With SCAN, we obtain for tetragonal AlHf2NbO8 (I-4m2) a mean electron mass of 1.18 electron masses.
Calculations on Cd3Zn2Se4Te (Imm2) with r2SCAN+SOC (remark: doubtful: it includes the strain energy of another functional's geometry) yield an energy of formation of -0.72 eV per atom.
With r2SCAN shifted to the HSE06 gap, we obtain for cubic NaAg3TiS4 (P-43m) a refractive index at long wavelengths of 2.30, an electronic permittivity of 5.28, a refractive index at 589 nm of 2.47, an onset of direct absorption at 1 per μm of 2.92 eV, a computed onset above band gap of 0.44 eV and an onset of direct absorption at 10 per μm of 3.25 eV.
Calculations on orthorhombic BeB4 (Immm) (spin polarisation off) with r2SCAN yield a density of 2.43 g/cm³, a cohesive energy of 5.46 eV/atom and a states at Fermi level of 0.173 per eV per atom. As measured, BeB4 (tetragonal) has a density of 2.57 g/cm³ (300 K, pycnometric).
Calculations on trigonal Mg5HgS4Se2 (P3m1) with r2SCAN yield a computed smallest direct gap of 1.653 eV.
Calculations on tetragonal TiNi3Al2 (P4/mmm) with r2SCAN yield a volume of 12.3 Å³ per atom.
With r2SCAN+SOC, we obtain for the (100) face of monoclinic KGeF3 (P21/m) (13.5 Å thick film) a computed smallest direct gap of 4.207 eV.
With r2SCAN, we obtain for monoclinic FePt3 (C2/m) an energy of formation of -0.21 eV per atom. Experimentally, FePt3 (Pm-3m) has a formation enthalpy of -82.6 kJ/mol.
Calculations on hexagonal Zr2N2Se (P63/mmc) with r2SCAN yield a lattice thermal conductivity in its best direction at 300 K by the Boltzmann equation in r2SCAN of 21.40 W/(m K).
Calculations on CaZn2IrO6 (C2/c) with r2SCAN yield a computed band gap of 0.46 eV.
Calculations on Mg2Ir2Zn3 (C2/m) with r2SCAN yield an interband ε2 (0.5 eV) of 51, an interband ε2 (0.75 eV) of 47, an interband ε2 (1 eV) of 38, an interband ε2 (1.25 eV) of 33, an interband ε2 (1.5 eV) of 26 and an interband ε2 (2 eV) of 17.
With r2SCAN, we obtain for In4SiGe3O14 (R-3m) a lowest optical phonon at the zone centre (negative if imaginary) of -43.53 cm⁻¹, a mean electronic relative permittivity of 4.191, a long-wavelength refractive index (mean over directions) of 2.047 and a birefringence (extraordinary less ordinary index) of 0.021.
Calculations on a Zn_{In}-Zn_{In} pair in bixbyite In2O3 (Ia-3) with PBE0 yield a binding energy (positive if they attract) (Zn_In(0) + Zn_In(0) → Zn_In–Zn_In(0)) of 1.47 eV and a binding energy (positive if they attract) (Zn_In(-1) + Zn_In(-1) → Zn_In–Zn_In(-2)) of -0.34 eV.
With RPA@PBEsol, we obtain for Fe2NiAl3 (P4/mmm) (remark: doubtful: it includes the strain energy of another functional's geometry) an energy of formation of -0.38 eV per atom.
Calculations on hexagonal ordered Cs2.5Na0.5Bi (P63/mmc) with r2SCAN+rVV10 yield an energy of formation of -0.49 eV per atom.
Calculations on In2S3 (P61) with r2SCAN+rVV10 yield an electrons per atom (filled shells, In 5s) of 0.9, a band centre from the valence band top (filled shells, In 5s) of -5.73 eV, an electrons per atom (filled shells, In 5p) of 1.5, an electrons per atom (filled shells, S 3p) of 4.6 and a band centre from the valence band top (filled shells, S 3p) of -1.91 eV.
Calculations on CdZn4Te4S (Imm2) with r2SCAN+rVV10 and r2SCAN yield an electron Frohlich coupling of 0.299, an electron polaron binding of 8.2 meV, an electron polaron mass of 0.13 m_e, a hole Frohlich coupling of 0.580, a hole polaron binding of 16 meV and a mean longitudinal polar phonon of 27 meV.
Calculations on valence-band holes in hydroxylborite (Mg3(BO3)(OH)3) with HSE06 + SOC (remark: The holes are so heavy that they may hop rather than move in bands, which the calculation assumes) yield a highest power factor over relaxation time (300 K) of 7.3 ×10¹⁰ W/(m K² s), a highest power factor over relaxation time (600 K) of 8.9 ×10¹⁰ W/(m K² s) and a highest power factor over relaxation time (900 K) of 9.5 ×10¹⁰ W/(m K² s).
Calculations on Pt6SnTe2 (I4mm) with r2SCAN yield an elastic constant (C11) of 179 GPa, an elastic constant (C12) of 132 GPa, an elastic constant (C13) of 123 GPa, an elastic constant (C33) of 194 GPa, an elastic constant (C44) of 33.6 GPa and an elastic constant (C66) of 39.7 GPa.
With r2SCAN+rVV10, we obtain for monoclinic SnPTe3 (Pc) a bulk over shear modulus of 1.79, a longitudinal sound speed of 2.56 km/s, a transverse sound speed of 1.45 km/s, a mean sound speed of 1.61 km/s, a Debye temperature of 152 K and a minimum lattice thermal conductivity of 0.30 W/(m K).
With r2SCAN, we obtain for tetragonal Al2CS (I-42d) (T = 600 K) a lattice thermal conductivity within one 100 nm grain (a) of 17 W/(m K), a lattice thermal conductivity within one 100 nm grain (b) of 17 W/(m K) and a lattice thermal conductivity within one 100 nm grain (c) of 16 W/(m K).
Calculations on orthorhombic NbCo2Ir (Cmcm) with r2SCAN yield a largest spin moment within a sphere of 1.38 μB and a best other order less best altermagnet of -8.7 meV per magnetic atom.
Calculations on monoclinic CaTiP2O8 (C2/m) (+2.4% isotropic strain within the (100) plane) with HSE06 yield a computed smallest direct gap of 4.055 eV and a median energy of the optical transitions of 11.32 eV.
Calculations on cubic PuIn2 (Fd-3m) with PBEsol yield a bulk modulus of 64 GPa.